{"formula": "Na5BO4", "sg": "I222, orthorhombic", "xc": "hybrid DFT (HSE06)", "calculated band gap [eV]": 3.70}
{"formula": "Se2S", "sg": "P1, triclinic", "xc": "r2SCAN+rVV10", "remark": "without LO-TO splitting", "top optical phonon [cm⁻¹]": 377}
{"formula": "MoLuO4Cl", "sg": "P-1, triclinic", "xc": "DFT (r2SCAN)", "volume [Å³ per atom]": 16.7}
{"formula": "LiTlFe2I8", "sg": "C2/m", "xc": "r2SCAN+U+rVV10", "nearest neighbours (Fe–I) [Å]": 2.54, "nearest neighbours (Li–I) [Å]": 2.91, "nearest neighbours (Tl–I) [Å]": 3.47}
{"formula": "SnGa3Rh2Ca2", "sg": "Cm, monoclinic", "xc": "DFT (r2SCAN)", "states at the Fermi level per eV per atom of its element (Ca 3d)": 0.30, "states at the Fermi level per eV per atom of its element (Rh 4d)": 0.47, "states at the Fermi level per eV per atom of its element (Ga 4s)": 0.052, "states at the Fermi level per eV per atom of its element (Ga 4p)": 0.43, "states at the Fermi level per eV per atom of its element (Sn 5s)": 0.049, "states at the Fermi level per eV per atom of its element (Sn 5p)": 0.42}
{"formula": "Cu6TaVTe8", "sg": "P-4m2", "case": "+1% biaxial strain in the (110) plane", "xc": "hybrid DFT (HSE06)", "volume [Å³ per atom]": 27.3}
{"formula": "Mo2WO6", "sg": "P42/mnm, tetragonal", "xc": "r2SCAN+U", "electron density of states mass [m_e]": 0.97, "effective density of conduction states at 300 K [per cm³]": 2.4e+19, "distance to the next conduction band of its spin [eV]": 0.38, "hole mass [m_e]": 2.8, "hole density of states mass [m_e]": 7.0, "effective density of valence states at 300 K [per cm³]": 4.6e+20}
{"formula": "Er6CsCI12", "sg": "R-3, rhombohedral", "xc": "r2SCAN+rVV10", "remark": "4f levels left out", "energy above hull [meV/atom]": 3, "density [g/cm³]": 6.26, "net moment without 4f moments [μB per formula unit]": 0.00, "formation energy with spin-orbit coupling [eV/atom]": -1.459}
{"formula": "C13H18N4O3", "sg": "C2/c, monoclinic", "xc": "r2SCAN+rVV10", "electron density of states mass [m_e]": 5.1, "effective density of conduction states at 300 K [per cm³]": 2.9e+20, "distance to the next conduction band [eV]": 0.03, "hole mass [m_e]": 4.9, "hole density of states mass [m_e]": 9.6, "effective density of valence states at 300 K [per cm³]": 7.5e+20}
{"formula": "Pd3U3Sb4", "sg": "I-43d, cubic", "xc": "DFT (r2SCAN)", "volume [Å³ per atom]": 23.4}
{"formula": "NH4MnAs3S6", "sg": "R3, rhombohedral", "xc": "hybrid DFT (HSE06)", "calculated band gap [eV]": 2.90, "experimental value": "band gap = 2.08 eV (optical absorption edge)"}
{"formula": "Ca6AgIn2", "sg": "P42/mnm", "xc": "linear response in r2SCAN", "electron-phonon coupling λ": 0.13}
{"formula": "GaPd2Ca2", "sg": "Immm, orthorhombic", "xc": "DFT (r2SCAN)", "width of hyperbolic range [eV]": 0.00, "mean interband ε2 from 800 to 2500 nm": 33}
{"formula": "Mn6Mg4BaO15", "sg": "Im-3m, cubic", "xc": "r2SCAN+U", "electrons per atom (filled shells, Ba 5p)": 6.0, "band centre from the Fermi level (filled shells, Ba 5p) [eV]": -13.72, "electrons per atom (filled shells, Mn 3d)": 4.9, "band centre from the Fermi level (filled shells, Mn 3d) [eV]": -5.15, "electrons per atom (filled shells, O 2p)": 5.2, "band centre from the Fermi level (filled shells, O 2p) [eV]": -4.76}
{"formula": "CsBrF6", "sg": "R-3, rhombohedral", "xc": "r2SCAN + SOC", "valence spin splitting [meV]": 0.00, "valence spin splitting coefficient α [eV Å]": 0.00, "conduction split off energy [eV]": 0.44, "conduction spin splitting [meV]": 0.00, "conduction spin splitting coefficient α [eV Å]": 0.00}
{"formula": "MoTiW2S8", "sg": "P3m1, trigonal", "xc": "rVV10", "lowest optical phonon at the zone centre (negative if imaginary) [cm⁻¹]": 16.80}
{"formula": "Rh2AgSn", "sg": "Fm-3m", "xc": "rev-vdW-DF2", "energy of formation [eV per atom]": -0.09}
{"formula": "Cd4Te3S", "sg": "Pmm2, orthorhombic", "xc": "GW (G0W0 from r2SCAN)", "calculated band gap [eV]": 1.56}
{"formula": "InPbO2", "sg": "R-3m, rhombohedral", "xc": "DFT (r2SCAN)", "volume [Å³ per atom]": 16.6}
{"formula": "C23H28N2O5", "sg": "C2, monoclinic", "xc": "r2SCAN+rVV10", "shear modulus [GPa]": 4.6, "Young's modulus [GPa]": 12.1, "Poisson ratio": 0.31, "density [g/cm³]": 1.33, "hydrostatic bulk modulus [GPa]": 9.9, "universal anisotropy index": 4.3}
{"formula": "Co2GdGe2", "sg": "I4/mmm, tetragonal", "xc": "DFT (r2SCAN)", "cohesive energy [eV/atom]": 4.77, "density [g/cm³]": 8.88}
{"formula": "GeO2", "sg": "P42/mnm", "case": "Co migration by the interstitial mechanism, rutile, charge +3", "xc": "hybrid DFT (HSE06)", "remark": "At the highest saddle the closed shell isn't the lowest electronic state; If the spin changes on the way, to 4 unpaired electrons, the barrier in r2SCAN in the smaller cell could be as low as 1.75 eV; If the spin changes on the way, to 2 unpaired electrons, the barrier in r2SCAN could be as low as 1.59 eV; If the spin changes on the way, to 2 unpaired electrons, the barrier in HSE06 could be as low as 1.46 eV", "migration barrier (along [1 -1 0]) [eV]": 2.76}
{"formula": "CrSmS3 (0 0 1)", "sg": "Pnma, orthorhombic", "case": "S-terminated, with Sm beneath, from the bulk band edges", "xc": "DFT (r2SCAN)", "remark": "4f levels left out", "surface electron affinity [eV]": 4.46}
{"formula": "Nb14CrN15", "sg": "P-62m, hexagonal", "xc": "DFT (r2SCAN)", "largest atomic moment [μB]": 1.70, "magnetisation [T]": 0.00, "size of the spin polarisation at Fermi level [%]": 0.00, "lead of parallel spins over the best other order [meV per magnetic atom]": -29}